Simulation summary

hexagonal IrFe3Y2 [No. 194]
functional: PBE
largest site-resolved magnetic moment: 1.99 μ_B
saturation magnetization: 0.00 T
magnitude of the spin polarisation P at the Fermi energy: 0.0 %
magnetic energy difference ΔE = E_other − E_FM (lowest-energy other order): -9 meV per magnetic atom

orthorhombic FeKOF2 [No. 74]
functional: r2SCAN+U
largest site-resolved magnetic moment: 3.78 μ_B
saturation magnetization: 0.00 T
magnetic energy difference ΔE = E_other − E_FM (lowest-energy other order): -279 meV per magnetic atom

rhombohedral ULaN2 [No. 166]
functional: PBE
largest site-resolved magnetic moment: 0.72 μ_B
saturation magnetization: 0.16 T
magnitude of the spin polarisation P at the Fermi energy: 63 %
magnetic energy difference ΔE = E_other − E_FM (lowest-energy other order): 1 meV per magnetic atom

rhombohedral VMgO3 [No. 161]
functional: r²SCAN
largest site-resolved magnetic moment: 0.81 μ_B
saturation magnetization: 0.24 T
magnitude of the spin polarisation P at the Fermi energy: 100 %
magnetic energy difference ΔE = E_other − E_FM (lowest-energy other order): 11.8 meV per magnetic atom

tetragonal Fe4YGe2 [No. 136]
functional: r²SCAN
largest site-resolved magnetic moment: 2.70 μ_B
saturation magnetization: 1.09 T
magnitude of the spin polarisation P at the Fermi energy: 31 %
magnetic energy difference ΔE = E_other − E_FM (lowest-energy other order): 31 meV per magnetic atom
experimental value: Fe4YGe2 (Pnnm): ordered moment 0.63 μB (polycrystal, for Fe, 1.5 K, neutron powder diffraction)

monoclinic FeCo2Ba3O8 [No. 11]
functional: r2SCAN+U
largest site-resolved magnetic moment: 3.37 μ_B
saturation magnetization: 0.00 T
magnetic energy difference ΔE = E_other − E_FM (lowest-energy other order): -47 meV per magnetic atom

tetragonal SnNi6Te2 [No. 107]
functional: r²SCAN
remark: the magnetic order is undecided
largest site-resolved magnetic moment: 0.14 μ_B
saturation magnetization: 0.02 T
magnitude of the spin polarisation P at the Fermi energy: 12 %
magnetic energy difference ΔE = E_other − E_FM (lowest-energy other order): 0.0 meV per magnetic atom

Eu(OH)2 [P-3m1]
functional: r²SCAN
remark: the magnetic order is undecided
largest site-resolved magnetic moment: 6.71 μ_B
saturation magnetization: 1.29 T
magnitude of the spin polarisation P at the Fermi energy: 93 %
magnetic energy difference ΔE = E_other − E_FM (lowest-energy other order): 3 meV per magnetic atom

LiCo7O8 [I4/mmm]
functional: r2SCAN+U
largest site-resolved magnetic moment: 2.60 μ_B

tetragonal TlHgCa3 [No. 140]
functional: r²SCAN
largest site-resolved magnetic moment: 0.08 μ_B
saturation magnetization: 0.02 T
magnitude of the spin polarisation P at the Fermi energy: 10 %

orthorhombic Mn2Tl7F11 [No. 25]
functional: r2SCAN+U
largest site-resolved magnetic moment: 4.25 μ_B
saturation magnetization: 0.00 T
magnetic energy difference ΔE = E_other − E_FM (lowest-energy other order): -22 meV per magnetic atom

hexagonal Y2CaC [No. 194]
functional: r²SCAN
largest site-resolved magnetic moment: 0.06 μ_B
saturation magnetization: 0.05 T
magnitude of the spin polarisation P at the Fermi energy: 50 %
magnetic energy difference ΔE = E_other − E_FM (lowest-energy other order): 15.3 meV per magnetic atom

cubic InTlTm6 [No. 225]
functional: r²SCAN
remark: 4f moments left out
largest site-resolved magnetic moment: 0.35 μ_B
saturation magnetization: 0.17 T
magnitude of the spin polarisation P at the Fermi energy: 51 %
magnetic energy difference ΔE = E_other − E_FM (lowest-energy other order): 19 meV per magnetic atom

NaNb2O4 [Pmm2]
functional: r²SCAN
largest site-resolved magnetic moment: 0.11 μ_B
saturation magnetization: 0.04 T
magnitude of the spin polarisation P at the Fermi energy: 33 %
magnetic energy difference ΔE = E_other − E_FM (lowest-energy other order): 1 meV per magnetic atom

tetragonal GaMnNi2 [No. 139]
functional: PBE
largest site-resolved magnetic moment: 3.25 μ_B
saturation magnetization: 0.99 T
magnitude of the spin polarisation P at the Fermi energy: 8 %
magnetic energy difference ΔE = E_other − E_FM (lowest-energy other order): 58 meV per magnetic atom
experimental value: GaMnNi2 (Heusler, Fm-3m): saturation magnetisation 0.603 T (290 K); GaMnNi2 (tetragonal martensite): ordered moment 2.83 μB (for Mn, extrapolated to 0 K by fit, polarised neutron scattering)

manganese metagermanate ilmenite
functional: PBE+U
largest site-resolved magnetic moment: 4.17 μ_B
saturation magnetization: 0.00 T
magnetic energy difference ΔE = E_other − E_FM (lowest-energy other order): -39 meV per magnetic atom
experimental value: ordered moment 4.6 μB (for Mn, 4.2 K, time-of-flight neutron powder diffraction)

tetragonal NiTa2Se [No. 129]
functional: r2SCAN+rVV10
largest site-resolved magnetic moment: 0.28 μ_B
saturation magnetization: 0.11 T
magnitude of the spin polarisation P at the Fermi energy: 33 %
magnetic energy difference ΔE = E_other − E_FM (lowest-energy other order): 2 meV per magnetic atom

Gd3Mg2Au5 [R-3m]
functional: r2SCAN+rVV10
largest site-resolved magnetic moment: 7.10 μ_B
saturation magnetization: 0.00 T
magnitude of the spin polarisation P at the Fermi energy: 0.0 %
magnetic energy difference ΔE = E_other − E_FM (lowest-energy other order): -6 meV per magnetic atom

orthorhombic Fe2CeAsN [No. 63]
functional: r²SCAN
largest site-resolved magnetic moment: 2.48 μ_B
saturation magnetization: 0.06 T
magnitude of the spin polarisation P at the Fermi energy: 52 %
magnetic energy difference ΔE = E_other − E_FM (lowest-energy other order): -54 meV per magnetic atom

Cu3Zn2V2O10 [P-3m1]
functional: r²SCAN
largest site-resolved magnetic moment: 0.60 μ_B
saturation magnetization: 0.00 T
magnetic energy difference ΔE = E_other − E_FM (lowest-energy other order): -19.6 meV per magnetic atom

cubic FeMn2Si [No. 216]
functional: PBE
largest site-resolved magnetic moment: 2.12 μ_B
saturation magnetization: 0.00 T
magnitude of the spin polarisation P at the Fermi energy: 0.0 %
magnetic energy difference ΔE = E_other − E_FM (lowest-energy other order): -17 meV per magnetic atom

K2BiFeO6 [Fm-3m]
functional: r²SCAN
largest site-resolved magnetic moment: 2.63 μ_B
saturation magnetization: 0.37 T
magnitude of the spin polarisation P at the Fermi energy: 68 %
magnetic energy difference ΔE = E_other − E_FM (lowest-energy other order): 6.9 meV per magnetic atom

KMnCrTe2 [Cccm]
functional: r²SCAN
largest site-resolved magnetic moment: 4.17 μ_B
saturation magnetization: 0.00 T
magnetic energy difference ΔE = E_other − E_FM (lowest-energy other order): -405 meV per magnetic atom

Fe11Si5 [Pm-3m]
functional: r²SCAN
remark: the magnetic order is undecided
largest site-resolved magnetic moment: 2.81 μ_B
saturation magnetization: 1.09 T
magnitude of the spin polarisation P at the Fermi energy: 39 %
magnetic energy difference ΔE = E_other − E_FM (lowest-energy other order): 15 meV per magnetic atom